Simulation summary

B1 strontium selenide; MACE-MPA-0 (machine-learned potential); volume per atom 31.2 A^3/atom [lab value: volume = 30.23 Å³/atom (diffraction)]
tetragonal CdCo3O4 (#115); GGA-PBE (remark: not the ground state); maximum spin magnetic moment on a single atom 2.491 Bohr magnetons
sudburyite (palladium antimonide), (0001) in-plane biaxial strain of +3%; GGA-PBEsol; lattice strain perpendicular to the (0001) planes -2.821 %
rhombohedral RbLaO2 (#166); r²SCAN; ΔHf -2.84 eV atom⁻¹
tetragonal NiIr3 (#123); GGA-PBEsol; incompressibility 341 GPa
CuBe2AlSe4 (I-4); HSE06, on r2SCAN's cells; dE_g/dP (HSE06) -20.1 meV per GPa
beta-lithium orthotantalate; r²SCAN; mass density 5.93 g cm⁻³; decomposition energy ΔEd (compound minus competing phases) -26 meV atom⁻¹; cohesive energy 5.72 eV atom⁻¹
tetragonal Ti3Bi (#123); r2SCAN+rVV10; ΔHf -0.16 eV atom⁻¹